r²SCAN+U gives CoLi2F4 (C2/m) a volume of 10.4 Å³ per atom.

PET-OMAD-S (machine-learned potential) predicts that TaSi (P213) has a volume of 15.6 Å³ per atom.

r2SCAN predicts that Ca3Ag7Ga2 (R-3m) has a volume of 20.9 Å³ per atom.

GAM gives Ta2Co3Al3 (P4mm) a volume of 13.7 Å³ per atom.

r²SCAN+U gives CoNi4Li5O10 (C2/m) a volume of 8.3 Å³ per atom.

r²SCAN+rVV10 predicts that Li3BiO(OH)4·2H2O (P-1) has a volume of 8.0 Å³ per atom.

r2SCAN predicts that Co4MnTa (F-43m) has a volume of 12.3 Å³ per atom.

r²SCAN+U+rVV10 gives MnNaRb3Cl6 (R-3m) a volume of 30.9 Å³ per atom.

HSE06+D3 predicts that C34H44 (P-1) (at 1.5 GPa) has a volume of 7.5 Å³ per atom. In experiments on C34H44 (P-1) at ambient pressure, the volume is 8.63 Å³/atom (223 K, diffraction).

r2SCAN predicts that Hf3Ru4Ga (Pmmm) has a volume of 16.0 Å³ per atom.

HSE03 gives TiGe (Immm) a volume of 16.5 Å³ per atom.

HSEsol gives dipotassium magnesium dicarbonate (R-3m) a volume of 11.8 Å³ per atom.

r2SCAN gives CsCl-type HfRh a volume of 17.2 Å³ per atom. Experiment gives it a volume of 16.80 Å³/atom (diffraction).

r2SCAN predicts that InAu2La5 (I4/mcm) has a volume of 31.2 Å³ per atom.

r2SCAN predicts that LiKTe (Pnma) has a volume of 29.1 Å³ per atom. When LiKTe (P4/nmm) is measured, the volume is 30.12 Å³/atom (diffraction).

r2SCAN predicts that Al12Co8Ge3Si (R-3m) has a volume of 12.9 Å³ per atom.